First-principles data

- YCuSb2 [P4/nmm]: r²SCAN a-axis resistivity at 300 K 15 μΩ·cm, c-axis resistivity at 300 K 110 μΩ·cm
- Ba2IrCu [R3m]: PBEsol+SOC a-axis resistivity at 300 K 44 μΩ·cm, c-axis resistivity at 300 K 18 μΩ·cm
- Zr3GaN [Cmcm]: r²SCAN a-axis resistivity at 300 K 17 μΩ·cm, b-axis resistivity at 300 K 91 μΩ·cm, c-axis resistivity at 300 K 46 μΩ·cm
- Al5Ge [Cmmm]: r²SCAN a-axis resistivity at 300 K 5.7 μΩ·cm, b-axis resistivity at 300 K 6.4 μΩ·cm, c-axis resistivity at 300 K 5.7 μΩ·cm
- BaNi2Ga [R-3m]: r²SCAN a-axis resistivity at 300 K 17 μΩ·cm, c-axis resistivity at 300 K 95 μΩ·cm
- Ca3Rh8B6 [Fmmm]: r²SCAN a-axis resistivity at 300 K 23 μΩ·cm, b-axis resistivity at 300 K 24 μΩ·cm, c-axis resistivity at 300 K 32 μΩ·cm
- Ca3Pd7Zn2 [R-3m]: r²SCAN a-axis resistivity at 300 K 17 μΩ·cm, c-axis resistivity at 300 K 18 μΩ·cm
- Ni3Sn [P63/mmc]: r²SCAN a-axis resistivity at 300 K 17 μΩ·cm, c-axis resistivity at 300 K 7.0 μΩ·cm [expt.: resistivity = 6.5 μΩ cm (single crystal, 300 K, resistivity with current along c)]
- Sr3Pd7B2 [R-3m]: r²SCAN a-axis resistivity at 300 K 34 μΩ·cm, c-axis resistivity at 300 K 13 μΩ·cm
- ordered Hf0.5Ti0.5N [R-3m]: r²SCAN a-axis resistivity at 300 K 21 μΩ·cm, c-axis resistivity at 300 K 25 μΩ·cm
- Fe4Zn5 [I4/mmm]: PBEsol a-axis resistivity at 300 K 11 μΩ·cm, c-axis resistivity at 300 K 9.7 μΩ·cm
- Zr2GaC [R-3m]: r²SCAN a-axis resistivity at 300 K 18 μΩ·cm, c-axis resistivity at 300 K 54 μΩ·cm